Zn₅Pd₄Sc (P4/mmm); r²SCAN; volume 14.8 Å³/atom
Sn₂Rh (I4/mcm), at the lattice parameters of CoSn₂; GGA-PBEsol; resistivity times mean free path, ρλ (along c) 18.83 10⁻¹⁶ Ω m²
aluminum orthoniobate (F4̄3m), under 2 GPa pressure; PET-OMAD-S+D3(BJ) (machine-learned potential); volume 23.1 Å³/atom
Al₄InCuS₈ (R3m); HSE06; lattice thermal conductivity in its best direction at 300 K by the Boltzmann equation in HSE06 4.99 W/(m K)
Sc₄Tb (Fmmm); PET-OMat-S (machine-learned potential); formation energy 0.06 eV/atom
YNi3Si2 (P6/mmm); r²SCAN; density of states within about 0.2 eV of the Fermi level 0.662 states/eV per atom
Rb2InSbI6 (R3), at 1 GPa; MACE-MPA-0+D3(BJ) (machine-learned potential) (remark: doubtful); lowest optical phonon at the zone centre (negative if imaginary) 13.08 cm⁻¹
CrMnRh2 (P4/mmm); r2SCAN + spin-orbit coupling; spin magnetisation 0.15 T
Ti2Fe2Ni2GaAl (P-4m2); r²SCAN; mean Bader charge (Ti) 1.34 e; mean Bader charge (Fe) -0.89 e; mean Bader charge (Ni) -1.18 e; mean Bader charge (Ga) -0.11 e; mean Bader charge (Al) 1.56 e
NiSb₂Se₄ (C2/m); r2SCAN+rVV10 shifted to the HSE06 gap; refractive index at 589 nm (nearly perpendicular to the ab plane) 4.09; refractive index at 589 nm (at 4° from a) 4.58; refractive index at 589 nm (along b) 4.89
CuCoF7 (Imma); r2SCAN+U; bulk over shear modulus 1.48; longitudinal sound speed 4.13 km/s; transverse sound speed 2.47 km/s; mean sound speed 2.73 km/s; Debye temperature 347 K; minimum lattice thermal conductivity 0.92 W/(m K)
Sr(IO3)2·H2O (C2/c), electrons; r2SCAN + spin-orbit coupling; Seebeck coefficient at 600 K (doping 1e+18 per cm³) -684 μV/K; Seebeck coefficient at 600 K (doping 1e+19 per cm³) -486 μV/K; Seebeck coefficient at 600 K (doping 1e+20 per cm³) -291 μV/K; Seebeck coefficient at 600 K (doping 1e+21 per cm³) -112 μV/K
HfTi2Ni4As4 (Pm); HSE06 + spin-orbit coupling; undoped Seebeck coefficient (best conducting, 300 K) 16 μV/K; undoped Seebeck coefficient (best conducting, 600 K) 32 μV/K; undoped Seebeck coefficient (best conducting, 900 K) 43 μV/K; undoped Seebeck coefficient (second, 300 K) -25 μV/K; undoped Seebeck coefficient (second, 600 K) -42 μV/K; undoped Seebeck coefficient (second, 900 K) -54 μV/K
CrNb₂Ta₃C₆ (P3m1), -3% axial strain in the [11̄00] direction; GGA-PBEsol; lattice constant a 3.062 Å; lattice constant c 15.14 Å; density 11.32 g/cm³; mean distance to the nearest neighbour 2.155 Å; shortest distance from C to its first shell of neighbours 2.068 Å; longest distance from C to its first shell of neighbours 2.232 Å
Pt₅Rh₃ (I4̄m2); r²SCAN (remark: metallic, and in good metals electrons carry most of the heat); bulk over shear modulus 2.55; longitudinal sound speed 4.46 km/s; transverse sound speed 2.26 km/s; mean sound speed 2.54 km/s; Debye temperature 308 K; minimum lattice thermal conductivity 0.83 W/(m K)
chalcopyrite CuTlSe₂; revPBE; formation energy -0.21 eV/atom [experiment: formation enthalpy -97.22 kJ/mol, or -0.2519 eV/atom (298 K, EMF with liquid electrolyte)]
Ca3(BO3)2 (P-1); HSE06; theoretical band gap 5.84 eV
Hf₆N (P3̄1m); r²SCAN (remark: metallic, and in good metals electrons carry most of the heat); electronic thermal conductivity by Wiedemann Franz at 300 K 8.7 W/(m K); bulk over shear modulus 1.69; longitudinal sound speed 4.26 km/s; transverse sound speed 2.45 km/s; mean sound speed 2.72 km/s; Debye temperature 300 K; minimum lattice thermal conductivity 0.70 W/(m K)
AgZn4 (I4/mmm); GGA-PBEsol; bulk modulus 96 GPa
SmKTe₂ (R3̄m), conduction electrons; HSE06; Seebeck coefficient at 600 K (doping 1e+18 per cm³) -616 μV/K; Seebeck coefficient at 600 K (doping 1e+19 per cm³) -418 μV/K; Seebeck coefficient at 600 K (doping 1e+20 per cm³) -227 μV/K; Seebeck coefficient at 600 K (doping 1e+21 per cm³) -81 μV/K
WS₂(0001) (P6₃/mmc) on a CdSe(101̄0) (P6₃mc) substrate; r2SCAN+rVV10 with HSE06 band edges; valence offset (film less substrate) 0.52 eV; conduction offset (film less substrate) 0.57 eV
In₄FrBr₅ (C2/m); r2SCAN+rVV10; electrons per atom (filled shells, In 5s) 1.9; band centre from the valence band top (filled shells, In 5s) -2.86 eV; electrons per atom (filled shells, In 5p) 0.9; electrons per atom (filled shells, Br 4p) 5.4; band centre from the valence band top (filled shells, Br 4p) -2.78 eV
Y2CoNi3Si4 (P-4m2); r²SCAN; resistivity times mean free path along worst axis 26.1 ×10⁻¹⁶ Ω m²
sinoite (disilicon dinitride oxide), N monovacancy; HSE06 (remark: v_N can rearrange into a lower defect); net spin moment (charge +1) 0 μB; net spin moment (charge -1) 0 μB; net spin moment (charge -2) 1 μB